orthorhombic Ca2AsF (Pmmn); DD-PBE0; calculated band-gap energy 2.0 eV
monoclinic Li2Fe(HPO4)(PO4) (P2_1); r²SCAN+U; net magnetic moment μ 0.0 μB per atom
tetragonal intermetallic BaCu5In (I-4m2); DFT (r2SCAN); Ba 5d partial density of states at the Fermi level per eV per Ba atom 0.63; Cu 3d partial density of states at the Fermi level per eV per Cu atom 0.076; In 5s partial density of states at the Fermi level per eV per In atom 0.063; In 5p partial density of states at the Fermi level per eV per In atom 0.35
Na3TeF (Pm-3m), temperature: 300, mass of: F, mass: 1.0; Boltzmann equation in PET-MAD, on a structure that the potential relaxed and DFT didn't, with F's mass set to 1; orientationally averaged κ_ph at T = 300 K from the BTE with a machine-learned force field and an artificial mass for one element 3.21 W/(m K); largest principal value of the MLIP-BTE lattice thermal conductivity tensor at 300 K after mass substitution on one element 3.21 W/(m K); lowest directional κ_L at 300 K from the phonon Boltzmann transport equation using a machine-learning interatomic potential, with one element's mass modified 3.21 W/(m K); κ_L,max/κ_L,min at 300 K with the mass of one element altered (MLIP, BTE) 1.00; MLIP-BTE mean phonon thermal conductivity κ_ph at 300 K with no isotopic disorder and the atomic mass of one element replaced 3.24 W/(m K); average fractional linewidth Γ/ω at T = 300 K from the ML-potential phonon BTE with a fictitious mass for one atomic species 2.30 %
amorphous La0.8Dy0.2O1.5 on GaN; r²SCAN with hybrid band edges (remark: a learned potential made the glass; this method failed a lab check: barrier for electrons; 4f levels left out); electron injection barrier 1.836 eV
AlB2-type YB2; DFT (r2SCAN); V/N 12 Å³/atom; vs experimental value: volume 12.12 Å³/atom (diffraction)
orthorhombic VRu3O8 (vanadium ruthenium oxide) (Immm); HSE12s+SOC; DOS within ~0.4 eV of E_F 0.207 states/eV per atom
monoclinic C5H5N3OS (P2_1/c); hybrid DFT (HSE06); calculated band-gap energy 4.2 eV
tetragonal intermetallic Nb4Ni5Sn5 (I-4); hybrid DFT (HSE06); calculated band-gap energy 0.7 eV
orthorhombic intermetallic LaYRhCu (Amm2); DFT (r2SCAN); La 5d partial density of states at the Fermi level per eV per La atom 0.95; La 4f partial density of states at the Fermi level per eV per La atom 0.098; Y 4d partial density of states at the Fermi level per eV per Y atom 1.02; Rh 4d partial density of states at the Fermi level per eV per Rh atom 0.25; Cu 3d partial density of states at the Fermi level per eV per Cu atom 0.085
NaCl-type CeSb; r²SCAN+rVV10; real permittivity ε′ at 633 nm 9.2; Im(ε) at 633 nm 11
monoclinic K3Ho(PO4)2 (P2_1/m), at T = 600 K; DFT (r2SCAN); ω at 50% κ_ph accumulation 54 cm-1
monoclinic Pu2C2I (C2/c); DFT (r2SCAN); formation energy per atom -0.7 eV atom⁻¹
rhombohedral In2Ta3Te6 (indium tantalum telluride) (R32); r²SCAN+rVV10; absorption cross section per particle volume (C_abs/V) for a small sphere immersed in water, 400 to 700 nm 9.3 μm²/μm³; absorption cross section per particle volume (C_abs/V) for a small sphere immersed in water, 700 to 1350 nm 2.8 μm²/μm³
monoclinic intermetallic Co3Ni4Pt2 (C2/m); DFT (r2SCAN); volume magnetization μ_0M 1.05 T; degree of spin polarisation at the Fermi energy -69 %
Ga2Ti2O7 (P21/c); DFT (r2SCAN); vibrational free energy at 50 K 73 meV per atom; vibrational free energy at 100 K 71 meV per atom; vibrational free energy at 200 K 62 meV per atom; vibrational free energy at 298 K 46 meV per atom; vibrational free energy at 600 K -37 meV per atom; vibrational free energy at 1000 K -202 meV per atom
Mg2Ni3Al (P63/mmc); DFT (r2SCAN); absorption cross section per particle volume (C_abs/V) for a small sphere immersed in water, 400 to 700 nm 21 μm²/μm³; absorption cross section per particle volume (C_abs/V) for a small sphere immersed in water, 700 to 1350 nm 4.6 μm²/μm³
Zr4Mn4Si7 (I4/mmm); DFT (r2SCAN); mean net atomic charge of Zr from Bader analysis 1.43 e; mean net atomic charge of Mn from Bader analysis 0.04 e; mean net atomic charge of Si from Bader analysis -0.84 e
Ba(BrO3)2 (C2/c); DFT (r2SCAN); mean net atomic charge of Ba from Bader analysis 1.71 e; mean net atomic charge of Br from Bader analysis 2.13 e; mean net atomic charge of O from Bader analysis -1.00 e
orthorhombic Cs(NH3)NH2 (Pnma), O-on-N substitution, Wyck. 4c, x/a = 0.49, y/b = 0.25, z/c = 0.74; hybrid DFT (HSE06); transition level (+1/-1) above E_v 3.32 eV; transition level (+1/-1) below E_c 0.61 eV
Hf3Co8Pd (R3m); DFT (r2SCAN); formation energy per atom -0.3 eV atom⁻¹
tetragonal intermetallic Co4Pd (I4/m), u: 4.1, double counting: fixed, bands: pbesol, kelvin: 600; PBEsol+DMFT at 600 K with U = 4.1 eV and a fixed double counting; magnetic-ion share of the DMFT DOS at the gap edge where that share is smaller (0 if gapless or if a wide band sets the gap) 0.00 %
amorphous 68SiO2–26CaO–6MgO (mol%); r²SCAN with HSE06's shift (remark: a learned potential made the glass); calculated Tauc optical gap 6.510 eV; refractive index at 633 nm 1.564
rhombohedral SrTiO3 (strontium titanium oxide) (R-3); SOGGA; frequency of the lowest Γ-point optical mode (negative values denote imaginary frequencies) 135.2 cm-1; average high-frequency dielectric constant 4.725; long-wavelength refractive index n_∞ averaged over polarisation directions 2.174; birefringence (n_e − n_o) -0.211; vs experimental value: SrTiO3 (Pm-3m): electronic permittivity 6.1 (refractive index squared), refractive index 2.49; SrTiO3 (phase not stated): size of the birefringence 0.0024 (single crystal, fully 18O-substituted, approximate low-temperature maximum, under 1.40 kV/cm along [110], rotating analyzer)